the RPA on a reaction (on r²SCAN's orbitals) predicts that MnRh3 (Pm-3m) has a random-phase approximation (RPA) energy change ΔE on releasing solid manganese of 0.47 eV per Mn atom. r2SCAN gives Ti3Ru4Al (R-3m) a mean Bader effective charge QB of Ti of 1.45 e, a mean Bader effective charge QB of Ru of -1.55 e and a mean Bader effective charge QB of Al of 1.83 e. r2SCAN predicts that ScAl2 (P63/mmc) has a ρλ along the worst axis of 15.9 ×10⁻¹⁶ Ω m². PBEsol gives Sc4Se5S (Pm) (remark: doubtful) a mean clamped-ion dielectric constant of 9.344 and a static refractive index n(0) averaged over directions of 3.057. HSE06 gives Na3Y2MnSe6 (C2/m) a calculated band-gap energy of 0.19 eV. r²SCAN+rVV10 predicts that C6H18Cl4P2Re (P21/c) has a principal EFG component Vzz at the Re site of -17.0 ×10²¹ V/m², an EFG asymmetry parameter η at the Re site of 0.22, a Re NQCC (absolute value) of 795 MHz, a highest-frequency Re NQR line of 236 MHz, a principal EFG component Vzz at the P site of -6.34 ×10²¹ V/m² and an EFG asymmetry parameter η at the P site of 0.02. HSE06 + SOC predicts that p-type transport in Ba2Sc2O5 (Pbam) has a 900 K Seebeck coefficient when doped to 1e+18 carriers per cubic centimeter of 808 μV/K, a 900 K Seebeck coefficient when doped to 1e+19 carriers per cubic centimeter of 610 μV/K, a 900 K Seebeck coefficient when doped to 1e+20 carriers per cubic centimeter of 411 μV/K and a 900 K Seebeck coefficient when doped to 1e+21 carriers per cubic centimeter of 211 μV/K. r2SCAN predicts that TaV5C4 (C2/m) has a tantalum 5d density of states at the Fermi energy per eV per tantalum atom of 0.25, a vanadium 3d density of states at the Fermi energy per eV per vanadium atom of 0.90 and a carbon 2p density of states at the Fermi energy per eV per carbon atom of 0.062. r2SCAN gives layered hexagonal MgMoN2 (+3% biaxial strain parallel to (0001)) a hole effective mass mh* harmonically averaged over directions of 0.385 m0. r²SCAN + SOC gives C6H5Cl2NO (P21/c) a r2SCAN Eg w/ SOC of 2.16 eV. r2SCAN gives YBiO3 (C2/c) an average electron effective mass of 0.69 m0. r²SCAN+U predicts that Ce6IrBr10 (P-1) has a n(Br 4p) per atom summed over filled states of 5.4 and an occupied Br 4p band centre relative to the VBM of -4.97 eV. r2SCAN gives rock-salt lanthanum phosphide (Fm-3m) a mean atomic volume of 28.0 A^3/atom. Experiment gives LaP (Fm-3m) a volume of 27.34 Å³/atom (diffraction). rev-vdW-DF2 predicts that PdNiAuIn (Pmmm) has a formation enthalpy of -0.25 eV per atom. r2SCAN predicts that Mn5Fe5Ga2 (C2/m) has a principal EFG component Vzz at the Ga site of -2.54 ×10²¹ V/m², an EFG asymmetry parameter η at the Ga site of 0.86, a Ga NQCC (absolute value) of 10.5 MHz and a highest-frequency Ga NQR line of 5.87 MHz. r2SCAN gives CaPdZnGa (R3m) a reflectivity for light of wavelength 450 nm of 43 %, a reflectivity for light of wavelength 550 nm of 66 %, a reflectivity for light of wavelength 633 nm of 72 % and a reflectivity for light of wavelength 650 nm of 72 %.